First-principles data

Fe₂CoAl [Pmmm, #47]
functional: r²SCAN
C11: 192 GPa
C12: 151 GPa
C13: 130 GPa
C22: 349 GPa
C23: 24.3 GPa
C33: 312 GPa

Sn2Ge3Te5 [Immm]
functional: HSE06
calculated energy band gap: 0.32 eV

AcAgS₂ [P4̄2₁m, #113]
functional: HSE06
calculated energy band gap: 2.22 eV

Zr₂FeRh [P4/mmm, #123]
functional: r²SCAN
average partial charge on zirconium by Bader partitioning: 1.40 e
average partial charge on iron by Bader partitioning: -1.04 e
average partial charge on rhodium by Bader partitioning: -1.77 e

TlSbF₆ [R3̄m, #166], starting from the C2/m structure
functional: PBEsol
G_VRH: 7.20 GPa
modulus of elasticity (Hill average): 19.21 GPa
elastic modulus C11: 32.60 GPa
elastic modulus C12: 16.87 GPa
elastic modulus C13: 10.30 GPa

Pb2Pd(SeO3)2Cl2 [P21/c]
functional: HSE06
calculated energy band gap: 3.02 eV
measured: band gap 1.96 eV (powder, diffuse reflectance absorption edge)

PtInGe [P4/nmm, #129], (100) surface
functional: r2SCAN+rVV10
E_surf: 1.16 J m⁻²

Na5Nd4Ge4O16F [I-4]
functional: r²SCAN
K/μ: 2.33
speed of sound (longitudinal): 5.35 km/s
transverse wave speed c_T: 2.80 km/s
average sound speed v_avg: 3.13 km/s
Debye temperature θ_D: 389 K
lower limit of lattice thermal conductivity: 1.1 W/(m K)

zircon LuVO₄
functional: vdW-DF2
ΔH_f: -3.33 eV per atom

Au₂CdSiS₃Se [Cm, #8]
functional: PBEsol
ΔH_f: -0.29 eV per atom

Tl₂CS₃ [C2/c, #15], (110) surface, outermost layer Tl, subsurface S
functional: r2SCAN+rVV10
outward relaxation of surface Tl atoms relative to the slab center: -0.12 Å

chalcopyrite MgSiN2 [I-42d]
functional: r2SCAN shifted to the HSE06 gap
static refractive index n(0): 1.99
high-frequency dielectric constant: 3.98
refractive index at 589 nm: 2.03
long-wavelength birefringence: 0.050
birefringence at a wavelength of 589 nm: 0.057
Abbe number: 41

SrPt₂Ga₂ [I4/mmm, #139]
functional: r²SCAN
size of the Ga NMR quadrupolar coupling C_Q: 5.22 MHz
highest pure quadrupole resonance frequency of gallium: 2.61 MHz

tavorite-type LiCo(SO₄)F
functional: r2SCAN+U
hull distance: 6 meV per atom
density: 3.39 g/cm3

HfNbSi₂C₄ [P3m1, #156], ε_biax = -2.25% in the (0001) plane
functional: PBEsol
volume: 12.1 Å³/atom

tetragonal MgSiAs₂(101)/tetragonal AgAlS₂(101) junction, coincidence cell 3
functional: r2SCAN+rVV10 with dielectric-dependent hybrid r2SCAN band edges
remark: this method missed its lab check
valence-band edge of MgSiAs₂ above that of AgAlS₂: 0.79 eV
conduction-band edge of MgSiAs₂ above that of AgAlS₂: -1.04 eV

FeOs4AlB2 [P-6m2], double counting: fixed, kelvin: 600
functional: r2SCAN+DMFT at 600 K with a fixed double counting
DMFT magnetic-ion character of the band-edge states (lesser of the two edge values, 0 if there is no gap or a broad band defines it): 0.00 %

C₁₈H₂₀CoN₄O₆ [P1̄, #2]
functional: r2SCAN+rVV10
hull distance: 137 meV per atom
E_coh: 4.98 eV per atom
density: 1.71 g/cm3

Sr(PF₆)F [P1̄, #2]
functional: r²SCAN
C24: 1.3 GPa
C25: 0.3 GPa
C26: 5.6 GPa
C34: -1.4 GPa
C35: -8.6 GPa
C36: 0.0 GPa

GaMo₃Se₃ [P3̄, #147]
functional: r2SCAN+rVV10
density: 6.83 g/cm3
E_hull (compound itself excluded from the hull): 129 meV per atom
E_coh: 4.60 eV per atom
DOS at E_F: 0.03 per eV per atom

InGaZnO₄ [P2/m, #10], vacancy–tin complex (VGa–SnIn), chemically ordered alloy
functional: r²SCAN
remark: the host may rearrange around Sn_In–v_Ga(+1)
(+/-) transition level above the valence band: 0.21 eV

Ba₂Sn [Pnma, #62], chromium-on-barium substitution (CrBa), Wyckoff 4c, x = 0.15, y = 0.25, z = 0.58, in the chemical potential limit that most favors the defect
functional: r2SCAN with HSE06 band edges
remark: further charges may be stable
defect formation energy at mid-gap: 1.75 eV

BaCaGa4O8 [Imm2], Mg on Ga's site, in the growth that favours it most
functional: r2SCAN with HSE06 band edges
formation energy at the VBM for charge state +2: 1.78 eV
formation energy at the VBM for charge state 0: 1.79 eV
formation energy at the VBM for charge state -1: 3.47 eV

Tl2Hf(BO3)2 [R-3m]
functional: HSE06
calculated direct gap E_g^dir: 4.82 eV
calculated band gap with SOC: 4.52 eV

KTP-type AgTiO(PO₄)
functional: HSE06
calculated energy band gap: 4.15 eV

TlAlPAs [Pmm2, #25]
functional: r²SCAN
volume: 25.0 Å³/atom

ordered PtIn₀.₅Ga₀.₅ [Pmmn, #59]
functional: r²SCAN
volume: 18.4 Å³/atom

Li4CrNbW2O12 [P1]
functional: r2SCAN+U
CBM effective mass: 1.80 m_0

cubic BAs(110) grown on cubic PbTe(100)
functional: r2SCAN+rVV10
interface separation energy: 0.542 J m⁻²
shortest distance across the interface: 2.28 Å
interface dipole barrier: 0.993 eV

Fm-3m TiN(100) on I4/mmm Ba4Sb2O(001)
functional: r2SCAN+rVV10 with HSE06 band edges
remark: this method failed a lab check: a barrier's change between two metals on one substrate
Schottky barrier height for electrons: -0.16 eV
Schottky barrier height for holes: 1.12 eV

Y₃Pd₂Zn₉ [Immm, #71]
functional: r²SCAN
distance between nearest zinc atoms: 2.49 Å
d_NN(Pd–Zn): 2.60 Å
d_NN(Y–Zn): 2.99 Å

Sr24Ca7PdO32 [R3m]
functional: r²SCAN
volume: 16.4 Å³/atom